[DFT (r2SCAN)] KTa3O5F6 in P-62m: electronic dielectric constant = 2.97, lowest optical phonon frequency ω_opt(Γ) = 53 cm^-1, top of the phonon spectrum at Γ with the LO–TO correction applied = 906 cm^-1, average polar-mode frequency ⟨ω⟩ = 112 cm^-1
[DFT (r2SCAN)] Ca₈Si₁₉O₄₀F₁₂ in P1, triclinic: electronic dielectric constant = 2.27, lowest optical phonon frequency ω_opt(Γ) = 23 cm^-1, top of the phonon spectrum at Γ with the LO–TO correction applied = 1246 cm^-1
[DFT (r2SCAN)] cesium phosphate (Cs₃PO₄) in Pnma, orthorhombic: electronic dielectric constant = 2.70, lowest optical phonon frequency ω_opt(Γ) = 30 cm^-1, top of the phonon spectrum at Γ with the LO–TO correction applied = 1034 cm^-1
[DFT (r2SCAN)] lithium tetrafluoroaluminate (LiAlF₄) in C2/m, monoclinic: electronic dielectric constant = 1.58, lowest optical phonon frequency ω_opt(Γ) = 21 cm^-1, top of the phonon spectrum at Γ with the LO–TO correction applied = 862 cm^-1
[DFT (r2SCAN)] LiTbW₂O₈ in C2, monoclinic: electronic dielectric constant = 3.87, lowest optical phonon frequency ω_opt(Γ) = 50 cm^-1, top of the phonon spectrum at Γ with the LO–TO correction applied = 929 cm^-1, average polar-mode frequency ⟨ω⟩ = 73 cm^-1
[DFT (r2SCAN)] ZnGeP2S6 in R3: electronic dielectric constant = 6.66
[DFT (r2SCAN)] LiCa₄(BO₃)₃ in Cc, monoclinic: electronic dielectric constant = 2.91, minimum optical vibrational frequency = 92 cm^-1, top of the phonon spectrum at Γ with the LO–TO correction applied = 1380 cm^-1, 1/ε_∞ − 1/ε_0 = 0.240
[DFT (r2SCAN)] Na3PO4 in R3c: electronic dielectric constant = 2.26, minimum optical vibrational frequency = 41 cm^-1, top of the phonon spectrum at Γ with the LO–TO correction applied = 1088 cm^-1, 1/ε_∞ − 1/ε_0 = 0.303
[DFT (r2SCAN)] bismuth scandate (BiScO₃) in R3c, rhombohedral: electronic dielectric constant = 5.44, lowest optical phonon frequency ω_opt(Γ) = 76 cm^-1, top of the phonon spectrum at Γ with the LO–TO correction applied = 668 cm^-1
[DFT (r2SCAN)] K₂Li₂HfTe₄ in C2/m, monoclinic: electronic dielectric constant = 6.78, minimum optical vibrational frequency = 51 cm^-1, top of the phonon spectrum at Γ with the LO–TO correction applied = 371 cm^-1, largest principal refractive index = 2.93, max. principal BEC of Hf = 8.05 e
[DFT (r2SCAN)] BiSbTeSe2 in P21/m: electronic dielectric constant = 21.10; vs measured: BiSbTeSe2 (alloy, R-3m): electronic permittivity 35 (in the basal plane, infrared reflectance and interference fringes)
[DFT (r2SCAN)] wurtzite zinc selenide in P6₃mc, hexagonal: electronic dielectric constant = 6.29, lowest optical phonon frequency ω_opt(Γ) = 55 cm^-1, top of the phonon spectrum at Γ with the LO–TO correction applied = 249 cm^-1, average polar-mode frequency ⟨ω⟩ = 205 cm^-1; vs measured: ZnSe (F-43m): electronic permittivity 5.7